Simulation summary

compound	symmetry	case	method	result	lab value
Sc3GaO6	R-3	-	r2SCAN, harmonic, at constant volume	harmonic heat capacity at 298 K by r2SCAN 188 J/(mol K)	-
δ-Al3Ni2	-	sheared by +1.5% between the [1-100] and [0001] axes	PBEsol+DMFT	electronic heat capacity coefficient γ 3.365 mJ/(mol K²)	-
orthorhombic zirconium ruthenium phosphide (Zr3Ru4P4)	Immm, No. 71	-	r²SCAN	energy above hull 42 meV/atom; cohesive energy 6.15 eV/atom; states at Fermi level 0.42 per eV per atom; unenhanced Sommerfeld coefficient 10.8 mJ/(mol K²); density 8.05 g/cm³	-
orthorhombic ScPd6Cu5 intermetallic	Cmmm, No. 65	-	r²SCAN	energy above hull 15 meV/atom; cohesive energy 4.36 eV/atom; states at Fermi level 0.24 per eV per atom; unenhanced Sommerfeld coefficient 6.8 mJ/(mol K²); density 10.04 g/cm³	-
tetragonal strontium chromium palladium arsenide (Sr2CrPd3As4)	P-4m2, No. 115	-	r²SCAN	energy above hull 47 meV/atom; cohesive energy 3.88 eV/atom; states at Fermi level 0.50 per eV per atom; unenhanced Sommerfeld coefficient 11.7 mJ/(mol K²); density 6.98 g/cm³	-
monoclinic NH4BAsO4F	Cc, No. 9	-	r2SCAN+rVV10	vibrational entropy (100 K) 37 J/(mol K); vibrational entropy (200 K) 96 J/(mol K); vibrational entropy (298 K) 149 J/(mol K); vibrational entropy (600 K) 276 J/(mol K); vibrational entropy (1000 K) 394 J/(mol K)	-
tetragonal titanium tantalum niobium telluride (Ti2TaNbTe2)	P4mm, No. 99	-	PBEsol+DMFT	electronic heat capacity coefficient γ 12.336 mJ/(mol K²)	-
cubic HfPdCuIn intermetallic	F-43m, No. 216	-	GGA-PBEsol	lowest optical phonon at the zone centre (negative if imaginary) 115.9 cm⁻¹; mean linear thermal expansion coefficient at 300 K 12.09 10⁻⁶/K; mean Grüneisen parameter at 300 K 2.239; heat capacity at constant pressure at 300 K 100.20 J/(mol K); entropy at 298.15 K 165.08 J/(mol K)	-
tetragonal niobium iron silicide (Nb5Fe4Si4)	I4/m, No. 87	-	r²SCAN	energy above hull 16 meV/atom; cohesive energy 5.88 eV/atom; states at Fermi level 0.44 per eV per atom; unenhanced Sommerfeld coefficient 13.5 mJ/(mol K²); density 7.10 g/cm³	-
tetragonal NiPd2 intermetallic	I4/mmm, No. 139	-	PBEsol+DMFT at 600 K with a fixed double counting	magnetic ions' share of the states at the poorer edge of the gap by DMFT, taken as 0 if there is no gap or a wide band sets it 0.00 %; electronic heat capacity coefficient by DMFT 33.9 mJ/(mol K²)	-
orthorhombic Cr5Rh6Pt intermetallic	Immm, No. 71	-	r²SCAN	cohesive energy 4.83 eV/atom; states at Fermi level 0.80 per eV per atom; unenhanced Sommerfeld coefficient 22.7 mJ/(mol K²); density 10.83 g/cm³; formation energy with spin-orbit coupling -0.182 eV/atom	-
tetragonal HfSiO4	I41/amd, No. 141	-	PET-OMAD-S (machine-learned potential)	mean linear thermal expansion coefficient at 300 K 2.640 10⁻⁶/K; mean Grüneisen parameter at 300 K 0.666; heat capacity at constant pressure at 300 K 101.58 J/(mol K); entropy at 298.15 K 92.28 J/(mol K)	linear thermal expansion coefficient 3.6 10⁻⁶/K (298 to 1573 K, XRD)
Ni3Cu2Ge2	R-3m	-	r²SCAN	energy above hull 64 meV/atom; cohesive energy 4.34 eV/atom; states at Fermi level 0.44 per eV per atom; unenhanced Sommerfeld coefficient 7.21 mJ/(mol K²); density 8.80 g/cm³	-
trigonal bismuth telluride (Bi2Te3)	P-3m1, No. 164	-	r2SCAN+rVV10	isochoric heat capacity (50 K) 80.0 J/(mol K); isochoric heat capacity (100 K) 110.0 J/(mol K); isochoric heat capacity (200 K) 120.5 J/(mol K); isochoric heat capacity (298 K) 123.0 J/(mol K); isochoric heat capacity (600 K) 124.5 J/(mol K); isochoric heat capacity (1000 K) 124.5 J/(mol K)	Bi2Te3 (R-3m): heat capacity 28.8 cal/(mol K) (298 K)
hexagonal CaPd6In intermetallic	P-6m2, No. 187	-	r²SCAN	energy above hull 52 meV/atom; cohesive energy 4.12 eV/atom; states at Fermi level 0.67 per eV per atom; unenhanced Sommerfeld coefficient 12.72 mJ/(mol K²); density 9.95 g/cm³	-
BaCaGa4O8	Imm2	-	r²SCAN	isochoric heat capacity (50 K) 55 J/(mol K); isochoric heat capacity (100 K) 127 J/(mol K); isochoric heat capacity (200 K) 218 J/(mol K); isochoric heat capacity (298 K) 269 J/(mol K); isochoric heat capacity (600 K) 323 J/(mol K); isochoric heat capacity (1000 K) 339 J/(mol K)	-